cubic BP: theory against experiment

TO phonon. Calculations give 822 cm⁻¹ with LDA, 846 cm⁻¹ with PBE0, 792 cm⁻¹ with rVV10, 819 cm⁻¹ with r²SCAN, 795 cm⁻¹ with optB88-vdW, 822 cm⁻¹ with PBE+D3, 801 cm⁻¹ with optB86b-vdW, 812 cm⁻¹ with PBEsol, 800 cm⁻¹ with PBE, 802 cm⁻¹ with r²SCAN-L, 775 cm⁻¹ with BLYP, 829 cm⁻¹ with r²SCAN+D3, 843 cm⁻¹ with HSE06 and 802 cm⁻¹ with PET-MAD, harmonic, on a structure that the potential relaxed and DFT didn't. Experiment gives 800 cm⁻¹ (zincblende, Raman), 24.6 THz, or 821 cm⁻¹, 799 cm⁻¹ (zincblende) and 98.8 meV, or 797 cm⁻¹.

C44. Calculations give 197 GPa with r²SCAN, 207 GPa with r²SCAN0, 200 GPa with HSE06, 202 GPa with HSEsol, 158.4 GPa with GFN1-xTB (tight binding), 188.2 GPa with PBEsol, 201.3 GPa with r²SCAN+D3(BJ), 209 GPa with HSE06+D3, 176 GPa with vdW-DF2, 181 GPa with revPBE, 193.4 GPa with LDA, 186.1 GPa with rev-vdW-DF2, 201 GPa with PBE0 and 185 GPa with optB86b-vdW. Experiment gives 160 GPa (zincblende, 298 K, Brillouin scattering) and 190 GPa (single crystal, picosecond interferometry at room temperature).

C12. Calculations give 72.8 GPa with PBE, 65.5 GPa with LAK, 78.5 GPa with PBE0, 117.4 GPa with MACE-MPA-0 (machine-learned potential), 76.7 GPa with vdW-DF3-opt2, 70.5 GPa with BEEF-vdW, 86.95 GPa with PET-MAD-S 1.6 (machine-learned potential), 73.55 GPa with r²SCAN, 68.19 GPa with optB88-vdW, 75.9 GPa with r²SCAN+D3, 78.2 GPa with HSE06, 82.94 GPa with LDA, 80.78 GPa with PBEsol and 79.9 GPa with MS2. In the lab it is 100 GPa (zincblende, 298 K, Brillouin scattering) and 83 GPa (single crystal, picosecond interferometry at room temperature).

Density. Calculations give 2.953 g/cm³ with PBE, 3.035 g/cm³ with PBE+D3(BJ), 3.003 g/cm³ with PBEsol, 2.97 g/cm³ with r²SCAN, 2.99 g/cm³ with r²SCANh, 3.06 g/cm³ with LDA, 2.98 g/cm³ with r²SCAN+U+rVV10, 3.08 g/cm³ with HSE06+D3, 2.902 g/cm³ with rVV10, 2.98 g/cm³ with r²SCAN+rVV10 and 3 g/cm³ with HSE06. In the lab it is 2.97 g/cm³ (cubic, theoretical density), 2.9 g/cm³ (sphalerite, low-temperature form) and 2.966 g/cm³ (diamond-like).

Hole mobility at 300 K. Calculations give 1017 cm²/(V s) with PBEsol on HSE06 bands+SOC. Measurements give 70 cm²/(V s) (sphalerite, 300 K, low-temperature form) and 500 cm²/(V s) (1e+18 carriers per cm³, 295 K).

Electron mobility at 300 K. Calculations give 1391 cm²/(V s) with PBEsol on HSE06 bands+SOC. In the lab it is 40 cm²/(V s) (300 K) and 120 cm²/(V s) (zincblende).

Lattice constant a. Calculations give 4.493 Å with LDA, 4.524 Å with PBE0, 4.521 Å with r²SCAN+D4, 4.548 Å with BEEF-vdW, 4.547 Å with PBE, 4.557 Å with LAK, 4.525 Å with SCAN, 4.524 Å with HSE06, 4.569 Å with revPBE, 4.562 Å with B3LYP, 4.575 Å with RPBE, 4.521 Å with PBEsol, 4.532 Å with r²SCAN and 4.508 Å with PBE+D3. Measurements give 4.538 Å (zinc blende, single crystal, 100 K, single-crystal XRD) and 4.538 Å.

Highest zone-center phonon (calculated without LO-TO splitting). Calculations give 810.4 cm⁻¹ with PBEsol, 820.3 cm⁻¹ with LDA, 818.2 cm⁻¹ with r²SCAN, 804 cm⁻¹ with vdW-DF-cx, 783 cm⁻¹ with GFN1-xTB (tight binding), 821.9 cm⁻¹ with PBE+D3(BJ), 843 cm⁻¹ with HSE06, 791 cm⁻¹ with RPBE, 847 cm⁻¹ with MS2, 808 cm⁻¹ with revTPSS, 846 cm⁻¹ with PBE0, 825.6 cm⁻¹ with r²SCAN+D3(BJ)-ATM, 802 cm⁻¹ with r²SCAN-L and 799.7 cm⁻¹ with PBE. Experiment gives 794 cm⁻¹ (zinc blende, 300 K, Raman scattering).

Entropy at 300 K. Calculations give 21.5 J/(K mol BP) with PET-OMAD-S (machine-learned potential), 19.4 J/(K mol BP) with LDA, 19.82 J/(K mol BP) with PBEsol, 20.02 J/(K mol BP) with PBE and 18.94 J/(K mol BP) with r²SCAN. Experiment gives 26.8 J/(mol K) (standard entropy, zincblende, 298.15 K).

Cohesive energy. Calculations give 5.27 eV/atom with r²SCAN, 5.26 eV/atom with AFQMC on cohesion (with the RPA's size correction), 5.42 eV/atom with r²SCAN+rVV10, 4.98 eV/atom with RPA, on the r²SCAN structure, 5.199 eV/atom with diffusion Monte Carlo on cohesion (with LDA's fixed nodes), 4.94 eV/atom with the RPA on formation and cohesion (on PBEsol's orbitals), 4.98 eV/atom with the RPA on formation and cohesion (on r²SCAN's orbitals), 5.263 eV/atom with AFQMC, 5.29 eV/atom with PBE, 4.96 eV/atom with the RPA on formation and cohesion (on PBE's orbitals), 5.2 eV/atom with diffusion Monte Carlo, on the r²SCAN structure and 5.26 eV/atom with AFQMC, on the r²SCAN structure. Experiment gives 984 kJ/mol, or 5.1 eV per atom (heats of formation) and 5.2 eV per atom (zincblende).